DFT results

DFT-r2SCAN gives CrW₄VN₆ (space group No. 156) a density of electronic states g(E) within roughly 0.4 eV on either side of the Fermi level of 0.566 states/eV per atom.
DFT-r2SCAN predicts that Sc3Sb2Te (space group Immm) has a density of electronic states g(E) within roughly 0.4 eV on either side of the Fermi level of 0.439 states/eV per atom.
WC predicts that CrTi2HfN4 (space group Cm) has a density of electronic states g(E) within roughly 0.4 eV on either side of the Fermi level of 0.303 states/eV per atom, a spin polarization P close to the Fermi level of -27.03 % and a maximum spin magnetic moment on a single atom of 1.225 μ_B.
DFT-HSE06 predicts that TiTaN (space group P3m1) has a density of electronic states g(E) within roughly 0.4 eV on either side of the Fermi level of 0.229 states/eV per atom.
DFT (LDA) gives VMoSe₄ (space group No. 51) a density of electronic states g(E) within roughly 0.4 eV on either side of the Fermi level of 0.639 states/eV per atom and a maximum spin magnetic moment on a single atom of 0.000 μ_B.
rVV10 predicts that a neutral As vacancy defect in ScYAsSe (space group No. 160) (28-site supercell) has a density of electronic states g(E) within roughly 0.4 eV on either side of the Fermi level of 0.544 states/eV per atom.
DFT-PBEsol gives Zr₂Sr₃Se₇ (space group No. 139) (constrained to the Sr₃Ru₂Se₇ lattice) a density of electronic states g(E) within roughly 0.4 eV on either side of the Fermi level of 0.153 states/eV per atom.
rev-vdW-DF2 predicts that a substitutional I impurity at the Te site (site 2 of 4) in Mo₃NbSe₄Te₄ (space group No. 156) (x_I = 6.25%) has a density of electronic states g(E) within roughly 0.4 eV on either side of the Fermi level of 0.250 states/eV per atom.
HSE12 predicts that a neutral vanadium vacancy defect (site 2 of 6) in V₁₆SiC₄ (space group No. 12) (42-site supercell) has a density of electronic states g(E) within roughly 0.4 eV on either side of the Fermi level of 0.414 states/eV per atom.
HSE12s predicts that PuB12 (space group Fm-3m) (+1% uniaxial strain along [001]) has a density of electronic states g(E) within roughly 0.4 eV on either side of the Fermi level of 0.109 states/eV per atom, a spin polarization P close to the Fermi level of 20.89 % and a maximum spin magnetic moment on a single atom of 4.240 μ_B.
vdW-DF2 predicts that L12 Fe3Pt (space group Pm-3m) has a density of electronic states g(E) within roughly 0.4 eV on either side of the Fermi level of 1.085 states/eV per atom, a spin polarization P close to the Fermi level of -45.31 % and a maximum spin magnetic moment on a single atom of 2.620 μ_B. Experiment gives it an ordered moment of 2.7 μB (for Fe).
DFT-r2SCAN predicts that PuIr3B2 (space group P6/mmm) has a density of electronic states g(E) within roughly 0.4 eV on either side of the Fermi level of 0.530 states/eV per atom, a spin polarization P close to the Fermi level of 67.17 % and a maximum spin magnetic moment on a single atom of 5.301 μ_B.
v2-sregTM predicts that Mg5CdZn4Sn2 (space group I4/mmm) has a density of electronic states g(E) within roughly 0.4 eV on either side of the Fermi level of 0.344 states/eV per atom.
rSCAN gives TiO (space group P-62m) a density of electronic states g(E) within roughly 0.4 eV on either side of the Fermi level of 0.201 states/eV per atom.
r2SCAN+SOC gives a substitutional Hg impurity at the Al site (site 1 of 2) in Al₃Ba₂ (space group No. 2) (site fraction 1/18) a density of electronic states g(E) within roughly 0.4 eV on either side of the Fermi level of 0.548 states/eV per atom.
DFT-r2SCAN gives a substitutional Ni impurity at the Co site (next to 6 Co and 8 Mn) in GaCo₅Mn₄ (space group No. 123) (site fraction 1/20) a density of electronic states g(E) within roughly 0.4 eV on either side of the Fermi level of 0.726 states/eV per atom, a spin polarization P close to the Fermi level of 46.82 %, a total spin moment ms of the cell of 69.06 μ_B and a maximum spin magnetic moment on a single atom of 3.227 μ_B.